DFT results

| Compound | Symmetry | Method | Result | experimental value |
|---|---|---|---|---|
| Rb2MoO4 | C2/m | HSE06 | calculated minimum direct band gap 6.10 eV | - |
| CuSiO₃ | Pmma, no. 51 | HSE06 | calculated minimum direct band gap 4.56 eV | CuSiO3 (dehydrated dioptase, R-3): band gap = 3.52 eV (powder, 300 K, UV-VIS reflectance) |
| CsAcCdTe3 | Cmcm | HSE06 | calculated minimum direct band gap 2.48 eV | - |
| RbPbGaO₄ | I-4, no. 82 | HSE06 | calculated minimum direct band gap 2.98 eV; crystallographic density D_x 5.12 g/cc | - |
| CuTaS₂ | P6₃mc, no. 186 | HSE06 | calculated minimum direct band gap 1.54 eV | - |
| CaTiF₆ | R-3, no. 148 | HSE06 | calculated minimum direct band gap 7.12 eV | - |
| HBO2 | P1 | HSE06 | calculated minimum direct band gap 8.72 eV | - |
| NbSeBr₃ | C2/c, no. 15 | HSE06 | calculated minimum direct band gap 1.80 eV | - |
| ZnGaSbTe | Cm, no. 8 | HSE06 | calculated minimum direct band gap 1.38 eV | - |
| RbPb(CO3)F | P-6m2 | HSE06 | calculated minimum direct band gap 4.94 eV | - |
| GeWO₄ | P2/c, no. 13 | r²SCAN+rVV10 | calculated minimum direct band gap 2.29 eV | - |
| Ge₂SiH | R-3m, no. 166 | HSE06 | calculated minimum direct band gap 1.47 eV | - |
| BaAlGeH | P3m1 | HSE06 | calculated minimum direct band gap 1.67 eV; crystallographic density D_x 4.62 g/cc; ΔE vs. competing phases -89 meV per atom | - |
| Be₂Al₂Se₅ | C2, no. 5 | HSE06 | calculated minimum direct band gap 3.30 eV | - |
| MgC₂ | P4₂/mnm, no. 136 | HSE06 | calculated minimum direct band gap 3.99 eV | - |
| SrMg₂As₂ | P-3m1, no. 164 | HSE06 | calculated minimum direct band gap 2.39 eV | - |
| ordered Mg₀.₄Cd₀.₆S | R3m, no. 160 | HSE06 | calculated minimum direct band gap 2.66 eV | - |
| α-CdSO4 | Pmn21 | r²SCAN+rVV10 | calculated minimum direct band gap 4.39 eV | - |
| BiHg₂BeF₇ | P1, no. 1 | r2SCAN | calculated minimum direct band gap 3.07 eV; calculated band gap including spin-orbit coupling 2.82 eV | - |
| AgPd₂S₃ | P-3m1, no. 164 | HSE06 | calculated minimum direct band gap 0.78 eV | - |
| CaVF₆ | Fm-3m, no. 225 | r²SCAN+U | calculated minimum direct band gap 1.30 eV | - |
| CsRb₂MnO₄ | I-42m, no. 121 | r²SCAN+U | calculated minimum direct band gap 2.44 eV | - |
| InI | Fm-3m, no. 225 | HSE06 | calculated minimum direct band gap 1.53 eV | - |
| TiVBr₄ | P2/m, no. 10 | r²SCAN+U+rVV10 | calculated minimum direct band gap 2.21 eV | - |